First-principles data

r²SCAN run on AgIn₄AlSe₈ (P4̄2m), neutral O interstitial (Oᵢ), 28-atom supercell finished: greatest distance moved by any host atom = 0.427 angstrom
r²SCAN run on CoRh₃Zn₂ (P4/mmm) finished: bare plasma frequency ω_pl = 5.39 eV, RMS Fermi velocity = 5.70 ×10⁵ m/s, electrical resistivity times electron MFP = 11.4 ×10⁻¹⁶ Ω m², lowest plasma frequency ω_p = 4.76 eV, highest plasma frequency ω_p in any direction = 5.67 eV, figure of merit ρλ along the optimal transport axis = 9.86 ×10⁻¹⁶ Ω m²
r²SCAN run on BaZn₂In₂ (I4/mmm) finished: bandwidth of hyperbolic dispersion = 0.00 eV, average interband ε₂ between 800 and 2500 nm = 21
r²SCAN run on Mg₂Pd₃Ag₃ (Pmmm) finished: shear modulus = 48.4 GPa, E = 127 GPa, ν = 0.32, mass per unit volume = 8.91 g cm⁻³, bulk modulus (K) = 116 GPa, A_U = 1.1
r²SCAN run on MnIr₃Zn₂ (Cmmm) finished: bulk modulus B = 233 GPa
HSE06 run on ordered Cd₀.₅Zn₀.₅S₀.₅Se₀.₅ (Pmn2₁) finished: calculated widest band gap in the vicinity of the Fermi level = 2.263 eV, calculated E_gap (HOMO-LUMO) = 2.263 eV; vs expt.: Cd0.5Zn0.5S0.5Se0.5 (wurtzite, P63mc): band gap 2.43 eV (film, 300 K, optical transmission)
r²SCAN run on BaY₂PdO₅ (P4/mbm), 300 K finished: lattice thermal conductivity κ_L = 3.2 W m-1 K-1, isotopically pure lattice thermal conductivity = 3.2 W m-1 K-1, κ_L at 100 nm grain size = 2.7 W m-1 K-1, lattice heat diffusivity = 1.3 mm²/s, ρc_v = 2.49 MJ/(m³ K), mode-heat-capacity-weighted average anharmonic linewidth as a percentage of frequency = 3.2
PBEsol run on ordered ZnSn₀.₅Si₀.₅P₂ (I4̄) finished: hole effective mass m_h* harmonically averaged over directions = 0.223 m₀, Voigt–Reuss–Hill shear modulus = 46.40 GPa, isotropic Young's modulus in the Voigt–Reuss–Hill (VRH) scheme = 117.0 GPa, single-crystal elastic constant C11 = 124.2 GPa, single-crystal elastic constant C12 = 59.00 GPa
r²SCAN run on Y₂CuZn (P4/mmm) finished: interband contribution to ε_2 at 3 eV = 9.8, interband contribution to ε_2 at 5 eV = 6.1
HSE06 + SOC run on PbS (Cmcm) finished: thermopower S (undoped, a direction, 600 K) = 482 uV/K, thermopower S (undoped, a direction, 900 K) = 436 uV/K, thermoelectric power of the undoped crystal parallel to the b axis at 600 K = -1120 uV/K, thermoelectric power of the undoped crystal parallel to the b axis at 900 K = -876 uV/K, Seebeck coefficient along c at zero doping and T = 600 K = 297 uV/K, Seebeck coefficient along c at zero doping and T = 900 K = 239 uV/K
PBEsol run on Tl₂CdPbS₄ (I4̄2m) finished: softest optical mode frequency at q = 0 (negative if unstable) = 16.93 cm^-1
HSE06 run on MnSeO₄·H₂O (C2/c) finished: largest magnitude of the magnetisation integrated over one Mn-centred atomic sphere = 4.24 μ_B